First-principles data

Task: estimate the SOGGA result for ScNi4Au (F-43m).
Answer: mean density of states in a window of roughly ±0.2 eV centred on E$_{F}$ 1.060 states/eV per atom

Task: estimate the DFT-PBEsol result for Sr2CoWO6 (Fm-3m) (biaxially strained by +1.6% in the (001) plane).
Answer: mean density of states in a window of roughly ±0.2 eV centred on E$_{F}$ 0.427 states/eV per atom, spin polarization around the Fermi energy -96.72 %, largest on-site spin moment 2.592 μB, strain energy per atom 4.291 meV/atom and mean biaxial stress (tension positive) 3.640 GPa
As measured, unstrained Sr2CoWO6 (P21/c) has an ordered moment of 2.35 μB (powder, for Co, 4 K, neutron diffraction).

Task: estimate the DFT-PBEsol result for TaCo$_{5}$ (P$\bar{6}$2m) (using the TaCu$_{5}$ cell parameters).
Answer: mean density of states in a window of roughly ±0.2 eV centred on E$_{F}$ 1.241 states/eV per atom, spin polarization around the Fermi energy -41.86 % and largest on-site spin moment 1.121 μB

Q: What does HISS+SOC give for HfRuSn (F-43m)?
A: The mean density of states in a window of roughly ±0.2 eV centred on E$_{F}$ is 1.113 states/eV per atom and the mean Fermi velocity ⟨v$_{F}$⟩ is 3.654 10⁵ m/s.

Task: estimate the DFT-PBEsol result for MnCoGe (P6$_{3}$/mmc).
Answer: mean density of states in a window of roughly ±0.2 eV centred on E$_{F}$ 0.796 states/eV per atom, spin polarization around the Fermi energy -11.63 % and largest on-site spin moment 2.487 μB
As measured, it has an ordered moment of 2.4 μB (hexagonal Ni2In-type, for Mn, NMR).

Task: estimate the OFR2 result for Hf$_{3}$ON (R3m) (using the Hf$_{3}$CN cell parameters).
Answer: mean density of states in a window of roughly ±0.2 eV centred on E$_{F}$ 0.379 states/eV per atom

Q: What does DFT-PBEsol give for the (010) surface of ZrTiTe3 (P21/m) (9.5 Å film)?
A: The mean density of states in a window of roughly ±0.2 eV centred on E$_{F}$ is 0.541 states/eV per atom.

Task: estimate the r²SCAN+rVV10 result for the (100) face of ordered Zr$_{0.25}$Ti$_{0.75}$N (I4/mmm) (d$_{slab}$ = 6.5 Å).
Answer: mean density of states in a window of roughly ±0.2 eV centred on E$_{F}$ 0.366 states/eV per atom

Task: estimate the DFT-PBEsol result for Sr$_{2}$InBi$_{5}$ (I4/mmm).
Answer: mean density of states in a window of roughly ±0.2 eV centred on E$_{F}$ 0.556 states/eV per atom

Q: What does MS0 give for La$_{2}$AgSi (Fm$\bar{3}$m)?
A: The mean density of states in a window of roughly ±0.2 eV centred on E$_{F}$ is 0.939 states/eV per atom and the mean Fermi velocity ⟨v$_{F}$⟩ is 2.496 10⁵ m/s.

Q: What does DFT-HSE06 give for BaIn2Ga2 (I4/mmm) (at 2 GPa)?
A: The mean density of states in a window of roughly ±0.2 eV centred on E$_{F}$ is 0.197 states/eV per atom.

Task: estimate the DFT-PBEsol result for PdPt$_{7}$Ge$_{2}$ (Cm) (remark: doubtful).
Answer: mean density of states in a window of roughly ±0.2 eV centred on E$_{F}$ 0.572 states/eV per atom